crystal	space group	system	theory	average volume per atom [Å3/atom]	experiment
Rb$_2$CuCr$_4$O$_{14}$·2H$_2$O	P-1	-	r2SCAN	14.1	volume = 14.11 Å³/atom (diffraction)
LaNi$_2$Al	P6$_3$/mmc	-	r2SCAN	18.5	-
GaSi$_3$	Pmna	-	r2SCAN	20.1	-
Sr$_6$AuAl$_7$O$_{16}$	I-42d	-	r2SCAN	15.8	-
LaAl$_5$	P6/mmm	-	r2SCAN	20.0	-
K$_2$PaPuSe$_4$	P2/m	-	r2SCAN+rVV10	29.8	-
LN-type zinc metatitanate	-	-	PET-MAD-S 1.6 (machine-learned potential)	10.3	-
CaMgCo$_4$	F-43m	-0.75% [001] uniaxial strain	PBEsol	13.8	-
CuInGa$_4$Se$_8$	P-42m	-	PET-OMAD-S (machine-learned potential)	23.9	-
Ir$_2$ZnGe	P4/mmm	-	r2SCAN	13.8	-
Tl$_2$POF$_5$	I4mm	-	r2SCAN+rVV10	16.1	-
Li$_2$TcF$_6$	P-31m	-	r2SCAN	10.4	-
SrI$_2$·6H$_2$O	P321	-	r2SCAN+rVV10	12.6	-
trigonal SrTiP2O8	No. 164	-	HSE06	13.1	SrTiP2O8 (C2/c): volume = 12.90 Å³/atom (293 K, diffraction)
Sc$_3$Y$_2$Ga$_2$N$_7$	R3m	P = 6 GPa	PBEsol	11.2	-
TaVGe$_4$	C2/m	-	r2SCAN	15.3	-